Simulation summary

Na2In2SiGe3O12 (No. 1) | r2SCAN meta-GGA | hole effective mass mh* harmonically averaged over directions 2.855 m_0
SrCuZn (C2/m) | r2SCAN meta-GGA (remark: metallic, and in good metals electrons carry most of the heat) | B/G ratio 2.65 | longitudinal sound velocity vL 3.43 km s⁻¹ | speed of sound (transverse waves) 1.72 km s⁻¹ | average sound speed v_avg 1.93 km s⁻¹ | Debye characteristic temperature 203 K | minimum lattice thermal conductivity κ_min 0.48 W m-1 K-1
TaSi2P4 (No. 194) | Eliashberg theory (on r²SCAN's linear response, with PBEsol's spin-orbit correction) | Sommerfeld coefficient γ (r2SCAN, SOC-corrected where applicable) 9.41 mJ/(mol K²) | superconducting transition temperature from anisotropic Eliashberg theory in r2SCAN, including any correction for spin-orbit coupling 7.6 K | total EPC strength 0.89 | isotropic Migdal–Eliashberg critical temperature 5.9 K | r2SCAN pairing gap variation over the Fermi surface, with spin-orbit correction if any 92 % | defect-free London length λL calculated with r2SCAN, including the spin-orbit correction if any 129 nm
SrPt2Al2 (No. 139), (101)-oriented surface, top layer Sr, then Al | r2SCAN meta-GGA | workfunction 2.2 eV
CuAlSeS (I212121), Si on Al's site | r²SCAN with HSE06 band edges (remark: further charges may be stable) | zero-phonon line for hole capture in charge state -1 1.97 eV | relaxation energy E_rel (hole capture, initial charge -1) 0.68 eV | avg. phonon energy (h⁺ capture at q = -1) 18 meV | Huang–Rhys factor (lower bound) for hole capture in the -1 charge state 37.7 | classical barrier ΔEb for non-radiative hole capture in the -1 charge state 0.62 eV | free-to-bound emission peak (radiative hole capture, initial q = -1) 1.30 eV
UPb3 (No. 221) | r2SCAN meta-GGA | volume 29 Å^3/atom; vs measured: volume 27.49 Å³/atom (diffraction)
Ti2Mo4Si5 (Ibam) | r2SCAN meta-GGA | Vzz at the Ti nucleus -1.61 ×10²¹ V/m² | EFG asymmetry (Ti) 0.76 | Ti quadrupolar coupling constant CQ (absolute value) 9.62 MHz | highest ν_NQR(Ti) 1.93 MHz
Ti4Co3Ni (No. 166) | r²SCAN + SOC | spin magnetization μ₀M 0.13 T